DFT results

According to r²SCAN, Al3BO6 in Cm has a formation energy from the elements of -3.12 eV/atom.

At the r²SCAN level, TiZr2N3 in P-3m1 shows a cell volume per atom of 11.2 Å³/atom.

At the PBE level, D022 TiAl3 in I4/mmm (at 6 GPa) shows a softest optical mode frequency at q = 0 (negative if unstable) of 210.8 cm^-1.

At the PET-OMAD-S (machine-learned potential) level, Al4OsRu3 in Im-3m shows a polycrystalline transverse sound velocity of 3.289 km s⁻¹ and a Debye temperature (elastic) of 462.2 K.

At the r²SCAN level, FeCoAs in P-62m shows a maximum on-site magnetic moment of 2.81 μB, a saturation magnetization of 0.00 T, a magnitude of the spin polarisation P at the Fermi energy of 0.0 % and an energy of the lowest non-ferromagnetic order relative to the ferromagnetic state of -7 meV per magnetic atom.

At the PBE level, Ga2SbAs in P-4m2 (3:3 superlattice) shows a crystal density of 5.211 g/cm^3, an average nearest-neighbor distance of 2.581 Å, a lattice parameter along the a axis of 4.236 Å, a unit-cell parameter c of 17.91 Å, a mean interatomic distance between arsenic and its 4 nearest neighbouring atoms of 2.532 Å and a mean interatomic distance between antimony and its 4 nearest neighbouring atoms of 2.653 Å.

According to r2SCAN+U, Cr3VO6 in R-3 has a crystal density of 5.12 g/cm^3 and a decomposition energy (negative if stable) of -1 meV/atom.

According to SevenNet-l3i5 (machine-learned potential), Mo2WTa in F-43m has a cell volume per atom of 16.5 Å³/atom.

At the r2SCAN+rVV10 level, Al3NaP2Se2 in P-4m2 shows a magnetic moment of 0.00 μ_B/atom.

When MnMgF6 (LiSbF6 type, R-3) is measured, the density is 3.39 g/cm³ (X-ray density). At the PBE level, MnMgF6 in Fm-3m shows a crystal density of 2.86 g/cm^3, a decomposition energy (negative if stable) of 7 meV/atom and a crystal binding energy relative to isolated atoms of 4.34 eV/atom.

At the rev-vdW-DF2 level, a two-dimensional crystal of Bi3SbS2Te4 in Cm (2 layers thick) shows a cleaving energy of 0.33 J m-2.

At the HSE06 level, SnCdSrO4 in P2/m shows a formation energy from the elements of -1.87 eV/atom.

According to PET-OMat-S (machine-learned potential), HfTi2CN2 in P-3m1 has an incompressibility of 247 GPa.

According to r²SCAN, HgNi2Sc2 in Cmmm has a magnetic moment of 0.00 μ_B/atom.

At the r2SCAN+rVV10 level, Ba2GeSe4 in P21/m shows a magnetic moment of 0.00 μ_B/atom.

At the PBE level, hexagonal LaCl3 in P63/m shows a cell volume per atom of 27.4 Å³/atom.

At the r2SCAN+rVV10 level, the (111) surface plane of MoH2 (molybdenum dihydride) in Fm-3m shows an electron work function of 4.49 eV.

At the r2SCAN+U level, Fe2MnO2F4 in Pnnm shows a largest altermagnetic band splitting of 0.02 eV, an average altermagnetic spin splitting of 0.001 eV and an energy of the lowest non-altermagnetic order relative to the lowest altermagnetic order of 15.0 meV per magnetic atom.

At the r²SCAN level, NaInTe2O8 in C2/m shows a crystal density of 5.26 g/cm^3, a decomposition energy (negative if stable) of 143 meV/atom and a crystal binding energy relative to isolated atoms of 3.80 eV/atom.

According to r²SCAN, Al3CuPd2Lu3 in P-62m has a cell volume per atom of 18.5 Å³/atom.

At the RPBE against the same structure level, KAl(SO4)2 in P-3m1 (compare: structure) shows a RPBE energy above the lower-energy polymorph in the attempt's report of 23 meV/atom.

When Bi2Mg2Ba (P-3m1) is measured, a = 4.86, c = 8.22 Å (diffraction) and the density is 5.95 g/cm³ (Al2CaSi2 type, X-ray density). At the PBEsol level, Bi2Mg2Ba in P-3m1 shows a lattice parameter along the a axis of 4.853 Å, a unit-cell parameter c of 8.165 Å, a crystal density of 6.023 g/cm^3 and an average nearest-neighbor distance of 3.069 Å.

According to r2SCAN with independent particles and HSE06's gap, at long wavelengths, Na3Br3Cl2O4 in C2/m (gap: HSE06, wavelength: 589, thickness: 500) has a zero-frequency IPA refractive index n(0) of 1.86 and an IPA birefringence Δn(0) in the static limit of 0.587.

At the r²SCAN level, SnMgNa2 in P63/mmc shows a crystal density of 2.85 g/cm^3, a decomposition energy (negative if stable) of -58 meV/atom and a crystal binding energy relative to isolated atoms of 2.07 eV/atom.